Simulation summary

TaIr4Al3 (P4/mmm) by r2SCAN => volume per atom 14.0 Å3/atom
FeAl2TeO8 (Cmmm) by r2SCAN+U => root-mean-square displacement of Fe along one axis at 0 K 0.032 angstrom, root-mean-square displacement of Al along one axis at 0 K 0.042 angstrom, root-mean-square displacement of Te along one axis at 0 K 0.026 angstrom, root-mean-square displacement of O along one axis at 0 K 0.049 angstrom
Tm2O2Se (P-3m1) by r2SCAN => EFG V_zz (O) -2.02 ×10²¹ V/m², oxygen electric field gradient (EFG) asymmetry parameter 0.00, size of the O NMR quadrupolar coupling C_Q 1.25 MHz, highest O NQR frequency 0.375 MHz, EFG V_zz (Se) 7.09 ×10²¹ V/m², selenium electric field gradient (EFG) asymmetry parameter 0.00
YZr2NbO8 (I-4) by PBEsol => lowest optical phonon frequency at Γ (imaginary shown as negative) 103.5 cm-1, direction-averaged optical dielectric constant 5.374, isotropically averaged refractive index n(λ → ∞) 2.318, optical birefringence (extraordinary minus ordinary) -0.055
La3O4Br (P4/mmm) by MACE-MPA-0 (machine-learned potential) => second-order elastic constant C44 0.53 GPa, Hill-averaged Poisson ratio 0.372
ZnZr4S8 (R-3m) by r2SCAN => Zn 3d partial density of states at the Fermi level per eV per Zn atom 0.005, Zr 4d partial density of states at the Fermi level per eV per Zr atom 1.05, S 3p partial density of states at the Fermi level per eV per S atom 0.10
ZrV6Ga6 (Immm) by r2SCAN => theoretical band gap 0.00 eV
C8H4Cl2N2 (C2/c) by r2SCAN+rVV10 => nearest-neighbour C–H distance 1.08 angstrom, nearest-neighbour C–N distance 1.29 angstrom, nearest-neighbour C–Cl distance 1.73 angstrom
RbPTe3 (Immm) by PBEsol (remark: without LO-TO splitting) => ω_max(Γ) 316 cm-1
HfZrO4 (Pc), W–vacancy complex (W_Hf–v_Zr), alloy in an ordered configuration by PBE0 (remark: some electrons of W_Hf–v_Zr(-7) may be the host's own; W_Hf–v_Zr(-7) may not be converged; a level of W_Hf–v_Zr may be missing) => metastable charge-state transition level (6−/7−) referenced to the VBM 5.74 eV
Sn0.52Si0.26Zn0.22O1.78 glass by r2SCAN+rVV10 (remark: a learned potential made the glass; this method failed its lab check; its conductivities tend to be low) => Allen–Feldman thermal conductivity κ_AF at T = 100 K 0.389 W m-1 K-1, Allen–Feldman thermal conductivity κ_AF at T = 150 K 0.506 W m-1 K-1, Allen–Feldman thermal conductivity κ_AF at T = 200 K 0.583 W m-1 K-1, Allen–Feldman thermal conductivity κ_AF at T = 250 K 0.636 W m-1 K-1, Allen–Feldman thermal conductivity κ_AF at T = 400 K 0.721 W m-1 K-1, Allen–Feldman thermal conductivity κ_AF at T = 500 K 0.747 W m-1 K-1
InSb2Se4Br (C2/m) by HSEsol => volume per atom 27.1 Å3/atom [measured: volume = 27.35 Å³/atom (293 K, diffraction)]